Computed values

R-3m CuRhO$_2$(01-12) covered by C2/m TiO(20-1) was studied in r2SCAN+rVV10 (remark: this method failed a lab check: work of separation), where its work of separation equals 3.38 J/m².
SnInFe$_6$ (P4/mmm) was studied in GGA-PBEsol, where its density of states within about 0.2 eV of the Fermi level equals 0.917 states/eV per atom, its spin polarisation near the Fermi level equals -44.06 %, its largest spin moment on one atom equals 2.510 μB, its magnetocrystalline anisotropy (positive for an easy axis) equals 0.026 meV/atom, its magnetocrystalline anisotropy per volume (positive for an easy axis) equals 0.318 MJ/m³ and its orbital moment of the most magnetic element equals 0.074 μB.
Cu$_7$Mg (Fm-3m) was studied in r²SCAN, where its states at the Fermi level per eV per atom of its element (Cu 3d) equals 0.099.
CrFe$_2$Ni$_3$O$_7$F (121) (Imma) was studied in r2SCAN+U, where its surface energy equals 1.49 J/m².
EuBa$_2$Cl$_7$ (P2$_1$/c) was studied in r2SCAN+rVV10, where its net magnetic moment equals 0.60 μB per atom.
Within r2SCAN+rVV10 with HSE06 band edges, Ni on Zn's site in HgZnSe2 (I-42d) is found to have a transition level above valence band (+1/0) of 0.22 eV and a transition level below conduction band (+1/0) of 0.78 eV.
La2H2TeSe (P-3m1) was studied in r2SCAN shifted to the HSE06 gap, where its calculated onset above band gap equals 0.06 eV, its onset of direct absorption at 10 per μm equals 3.29 eV, its direct absorption at 589 nm equals 0.00 per μm and its efficiency of an ideal solar cell 0.5 μm thick by direct absorption equals 8.3 %.
Within r2SCAN+U, Fe$_2$Sr$_3$O$_5$ (110) (Cmmm) (terminated by half a layer of Sr, with O, Sr and O beneath and, on the other side, terminated by half a layer of Sr, with O beneath) is found to have a mean tensile surface stress averaged over directions of 1.4 N/m.
Ir$_2$SiO$_6$ (Pnma) was studied in r²SCAN, where its volume equals 11.0 Å³ per atom.
Ir$_3$Rh$_3$Zr$_2$ (Pmmm) was studied in r²SCAN, where its field gradient's asymmetry (Zr) equals 1, its quadrupole coupling size (Zr) equals 5.44 MHz and its highest NQR line (Zr) equals 1.44 MHz.
A vacant In site in In$_3$AsP$_2$ (Cc) (lattice site 4a (0.01 0.41 0.01), growth environment most favourable for its incorporation) was studied in r2SCAN+rVV10 with HSE06 band edges, where its formation energy with Fermi level at valence band top (charge +1) equals 1.89 eV, its formation energy with Fermi level at valence band top (charge 0) equals 2.86 eV, its formation energy with Fermi level at valence band top (charge -1) equals 3.94 eV, its formation energy with Fermi level at valence band top (charge -2) equals 4.60 eV and its formation energy with Fermi level at valence band top (charge -3) equals 5.36 eV.
Ta$_2$Sr$_3$O$_8$ (01-15) (R-3m) was studied in r²SCAN, where its surface energy equals 0.74 J/m².
Ga$_8$As$_7$P (F-43m) was studied in r²SCAN (remark: signs depend on the cell's orientation), where its ions' part of the Pockels coefficient (r41) equals -0.90 pm/V.
CuYGe$_2$ (P2$_1$/m) was studied in r²SCAN, where its shear modulus equals 47.0 GPa, its Young's modulus equals 121 GPa, its Poisson ratio equals 0.29, its density equals 6.68 g/cm³, its hydrostatic bulk modulus equals 92.7 GPa and its universal anisotropy index equals 0.70.
Within r²SCAN, CuPt$_2$Y$_2$ (Immm) is found to have an elastic constant (C11) of 182 GPa, an elastic constant (C12) of 113 GPa, an elastic constant (C13) of 87.7 GPa, an elastic constant (C22) of 185 GPa, an elastic constant (C23) of 78.3 GPa and an elastic constant (C33) of 187 GPa.
Within r2SCAN+rVV10, YSbSe3 (P21/m) is found to have an elastic constant (C44) of 10.2 GPa, an elastic constant (C55) of 12.0 GPa, an elastic constant (C66) of 24.5 GPa, an elastic constant (C15) of 2.0 GPa, an elastic constant (C25) of -0.5 GPa and an elastic constant (C35) of -1.5 GPa.
Within r2SCAN+rVV10, PuY$_3$Rb$_4$Se$_8$ (R-3m) is found to have a field gradient Vzz (Y) of 1.52 ×10²¹ V/m² and a field gradient's asymmetry (Y) of 0.12.
In experiments on VDyO4 (I41/amd), the volume is 13.34 Å³/atom (diffraction). Within vdW-DF2, zircon-type VDyO$_4$ is found to have a volume of 14.2 Å³ per atom.
Within r2SCAN+rVV10, ZnNaCl$_3$ (C2/c) is found to have an electron mass (at 12° from a) of 0.44 m_e, an electron mass (at 12° from the normal to the ab plane) of 0.48 m_e and an electron mass (along b) of 0.50 m_e.
Within r²SCAN, BiSn$_2$In$_4$ (R-3m) is found to have a states at the Fermi level of 0.45 per eV per atom.
RbCuMnTe2 (I-4m2) was studied in WC, where its largest spin moment on one atom equals 4.019 μB.
SnAu$_8$ (001) (I4/mmm) (film thickness 8.2 Å) was studied in DFT-LDA (remark: doubtful: it includes the strain energy of another functional's geometry), where its surface energy equals 1.57 J/m².
spinel Al$_2$CdO$_4$ was studied in vdW-DF2, where its volume equals 11.6 Å³ per atom.
Within r²SCAN, Zr8N5 (R-3m) is found to have a density of 6.83 g/cm³, an energy above competing phases of 31 meV/atom, a cohesive energy of 6.86 eV/atom and a states at Fermi level of 0.53 per eV per atom.
C$_{10}$H$_{16}$Cl$_2$N$_4$O$_3$ (P-1) was studied in r2SCAN+rVV10 shifted to the HSE06 gap, where its calculated onset above band gap equals 0.01 eV, its onset of direct absorption at 10 per μm equals 3.49 eV, its direct absorption at 589 nm equals 0.00 per μm and its efficiency of an ideal solar cell 0.5 μm thick by direct absorption equals 1.3 %.
Within r2SCAN+rVV10 with HSE06 band edges, F at an interstitial site in hexagonal BN (Δμ at the growth limit of lowest defect ΔH$_f$) (remark: further charges may be stable) is found to have a formation energy with Fermi level at valence band top (charge 0) of 3.09 eV and a formation energy with Fermi level at valence band top (charge -1) of 4.52 eV.
C$_{14}$H$_{17}$IO$_3$ (P-1) was studied in HSE, where its calculated band gap equals 4.88 eV.
As on Si's site next to B on Si's site in α-quartz SiO2 (P3221) was studied in HSE (remark: the host may rearrange around As_Si–B_Si(-2); shallow levels aren't counted), where its lowest stable charge equals -2 e.
Ir$_3$FeCa$_2$Si$_4$ (P-4m2) was studied in r²SCAN, where its formation energy equals -0.78 eV per atom.
Zn$_2$RhZr$_3$ (P4/mmm) was studied in r²SCAN, where its formation energy equals -0.48 eV per atom.
Within r2SCAN+U, UCrYO$_6$ (P-31c) is found to have a hole mass (in the ab plane) of 12 m_e and a hole mass (along c) of 9.0 m_e.
Within r2SCAN shifted to the HSE06 gap, Sr$_2$NF (R-3m) is found to have a calculated onset above band gap of 0.13 eV, an onset of direct absorption at 10 per μm of 3.06 eV, a direct absorption at 589 nm of 0.00 per μm and an efficiency of an ideal solar cell 0.5 μm thick by direct absorption of 7.9 %.